{"formula": "orthorhombic Sb2S3", "xc": "r2SCAN+D3(BJ)", "direction-averaged hole mass mh (harmonic mean) [m₀]": 0.652}
{"formula": "Mg3ZnSi2O8", "sg": "Cm", "case": "+2% uniaxial strain along [001]", "xc": "HSE06 hybrid DFT", "calculated direct band gap [eV]": 5.641, "total energy per atom referenced to zero strain [meV atom⁻¹]": 3.264, "σ_uniaxial (tensile > 0) [GPa]": 5.915}
{"formula": "AgAlSbS4", "sg": "Imma", "xc": "r2SCAN meta-GGA", "V/N [Å³ per atom]": 21.1}
{"formula": "ScFe6Ge4", "sg": "R-3m", "xc": "r2SCAN meta-GGA", "G-modulus [GPa]": 70.8, "tensile modulus [GPa]": 182, "Poisson's ratio": 0.28, "mass density [g cm⁻³]": 7.44, "bulk modulus (K) [GPa]": 140, "universal anisotropy factor AU": 1.1}
{"formula": "Co5Cu", "sg": "Amm2", "xc": "r2SCAN meta-GGA", "magnetisation μ0M [T]": 1.60, "spin polarisation P(EF) [%]": -61}
{"formula": "LiPr2OsO6", "sg": "P21/c", "xc": "r2SCAN meta-GGA", "first moment of the normalized lithium partial phonon density of states [1/cm]": 334, "first moment of the normalized praseodymium partial phonon density of states [1/cm]": 134, "first moment of the normalized osmium partial phonon density of states [1/cm]": 192, "first moment of the normalized oxygen partial phonon density of states [1/cm]": 419}
{"formula": "Rb3Np3ZrSe8", "sg": "R-3m", "xc": "r2SCAN+rVV10", "energy separation between the spin-up and spin-down valence band maxima [eV]": 1.53, "opposite-spin conduction band edge above the CBM [eV]": 0.31}
{"formula": "Cs2K2RuO4", "sg": "C2/m", "case": "at 300 K", "xc": "r2SCAN meta-GGA", "median phonon mean free path for heat conduction [nm]": 15, "median phonon group velocity (heat-carrying modes) [km s⁻¹]": 1.9, "thermal-conductivity-weighted median phonon lifetime [ps]": 7.0}
{"formula": "RbNb3VCl11", "sg": "Pnma", "xc": "r2SCAN+U", "V/N [Å³ per atom]": 24.2, "experimental value": "volume = 23.35 Å³/atom (293 K, diffraction)"}
{"formula": "Mo0.375Sc0.625N", "sg": "Fm-3m", "case": "substitutionally disordered alloy", "xc": "r2SCAN meta-GGA", "V/N [Å³ per atom]": 10.8}
{"formula": "TiNi5Si", "sg": "P4/mmm", "xc": "r2SCAN meta-GGA", "bulk modulus [GPa]": 201}
{"formula": "CuAsBr", "sg": "R-3m", "xc": "r2SCAN+rVV10", "occupied Br 4p band centre relative to EF [eV]": -3.84}